First-principles data

hexagonal LiZnP (lithium zinc phosphide) [P63mc]
functional: DFT-r2SCAN
ΔH_f: -0.6 eV atom⁻¹

cubic zirconium platinum antimonide Zr3Pt3Sb4 [I-43d]
functional: DFT-PBE
computed direct gap E_g^dir: 1.00 eV

Li2ThSb2 [P-3m1]
functional: r2SCAN+rVV10
ΔH_f: -0.9 eV atom⁻¹

4H-Ge [P63/mmc], started as P63/mmc
functional: DFT-r2SCAN
computed direct gap E_g,dir: 0.263 eV

rock-salt BaO [Fm-3m], at 6 GPa
functional: DFT (LDA)
remark: doubtful
average linear thermal expansion coefficient at room temperature: 6.296 10⁻⁶/K
mode-averaged Grüneisen parameter at room temperature: 1.067
lab value: BaO (Fm-3m) at ambient pressure: linear thermal expansion coefficient = 17.8 10⁻⁶/K (mean); BaO (rock salt, Fm-3m) at ambient pressure: Grüneisen parameter = 1.631 (298 K)

cubic Nb4C3H [Pm-3m]
functional: PBEsol with the coupling to phonons
linear specific heat coefficient: 10.61 mJ/(mol K²)

CuVSe2 [I-42d]
functional: DFT-r2SCAN
largest site-resolved magnetic moment: 1.89 μB
net magnetization: 0.27 T
energy of the lowest non-ferromagnetic order relative to the ferromagnetic state: 37 meV per magnetic atom

hexagonal barium palladium phosphide BaPdP [P-6m2]
functional: DFT-r2SCAN
electrical resistivity at 300 K: 30 micro-ohm cm

zinc-blende GaAs [F-43m]
functional: DFT-PBEsol
average volume per atom: 23 Å3/atom
lab value: volume = 22.59 Å³/atom (diffraction)

Ca2AcSbO6 [Pc]
functional: DFT-r2SCAN
ΔH_f: -2.9 eV atom⁻¹

monoclinic bismuth platinum niobium oxide BiPtNbO5 [Pm]
functional: r2SCAN+rVV10
effective hole mass m_h* along the direction of largest mass: 23.52 m_e
density of states effective mass of holes m_dh: 3.92 m_e
splitting between the top two valence bands at the VBM: 0.75 eV
smallest separation ΔE_min to the next band for near-edge hole states: 0.64 eV

TaW2 [I4/mmm]
functional: rev-vdW-DF2
density of states within about 0.2 eV of the Fermi energy: 0.399 states/eV per atom
average Fermi velocity: 7.835 10⁵ m/s

tetragonal magnesium mercury sulfide MgHgS2 [P-4m2], -2% axial strain in the [001] direction
functional: PET-MAD-S 1.6+D3(BJ) (machine-learned potential)
average volume per atom: 24 Å3/atom

hexagonal CsO (cesium peroxide) [P63/mmc]
functional: GLLB-SC
remark: doubtful
directionally averaged hole effective mass (harmonic mean): 2.422 m_e

rhombohedral lutetium indium oxide LuInO3 [R-3c]
functional: DFT-PBEsol
ΔH_f: -2.5 eV atom⁻¹

rock-salt hafnium nitride [Fm-3m]
functional: DFT-PBEsol
B_0: 292 GPa
lab value: bulk modulus = 260 GPa

SrNi2ZrO6 [P4/mmm], at 12 GPa
functional: AM05
computed VBM–CBM gap: 0.0 eV

monoclinic iron oxide Fe3O5 [C2/c]
functional: r2SCAN+U
average volume per atom: 10 Å3/atom

cubic ScCr2Ga intermetallic [Fm-3m]
functional: HSE06+D3
largest site-resolved magnetic moment: 3.74 μB
net magnetization: 0.00 T

hexagonal La(CN2)F [P63/mmc]
functional: DFT-HSE06
computed direct gap E_g^dir: 3.87 eV

hexagonal LiAuSn intermetallic [P63/mmc]
functional: DFT-PBEsol
C33: 91.25 GPa
C44: 9.07 GPa
Poisson's ratio (Hill): 0.389
aggregate compressional wave velocity V_P: 3.150 km/s
polycrystalline transverse sound velocity: 1.343 km/s
elastic-constant Debye temperature T_D: 169.6 K

orthorhombic lead gallium oxide PbGa2O4 [Ama2]
functional: DFT-HSE06
magnetization M: 0.0 Bohr magnetons per atom

triclinic yttrium hafnium oxide Y2Hf4O11 [P-1]
functional: DFT-PBE
volumetric mass density: 8.42 g/cm^3
energy relative to the most stable decomposition products: 40 meV atom⁻¹
cohesion energy: 7.50 eV atom⁻¹

rock-salt RbCl [Fm-3m], at 0.5 GPa
functional: DFT-PBE
B_0: 17 GPa
lab value: RbCl (Fm-3m) at ambient pressure: bulk modulus = 15.6 GPa (ultrasonic)

bcc sodium
functional: DFT-PBE
average volume per atom: 37 Å3/atom
lab value: volume = 37.98 Å³/atom (78 K, diffraction)

rhombohedral cobalt rhodium iodide CoRhI6 [R3]
functional: r2SCAN+rVV10
volumetric mass density: 6.04 g/cm^3
energy relative to the most stable decomposition products: 2 meV atom⁻¹
cohesion energy: 2.71 eV atom⁻¹

monoclinic KYGeS4 [P21]
functional: DFT-r2SCAN
ΔH_f: -1.5 eV atom⁻¹

tetragonal thallium lead iodide Tl4PbI6 [P4/mnc]
functional: r2SCAN+rVV10
volumetric mass density: 7.00 g/cm^3
energy relative to the most stable decomposition products: 8 meV atom⁻¹
cohesion energy: 2.66 eV atom⁻¹
lab value: Tl4PbI6 (Pbam): density = 6.7 g/cm³ (measured density)

C15 LaRu2 [Fd-3m]
functional: PET-OMAD-S (machine-learned potential)
average volume per atom: 18 Å3/atom
lab value: volume = 19.49 Å³/atom (diffraction)

B1 scandium monoselenide
functional: DFT-PBE
average volume per atom: 20 Å3/atom
lab value: volume = 20.09 Å³/atom (diffraction)

CaZn2Sb2 [P-3m1], at 3 GPa
functional: TPSS
density of states within about 0.2 eV of the Fermi energy: 0.035 states/eV per atom

tetragonal sodium silver tantalum telluride NaAg2TaTe4 [I-42m]
functional: r2SCAN+rVV10
E_exf: 18.3 meV/Å²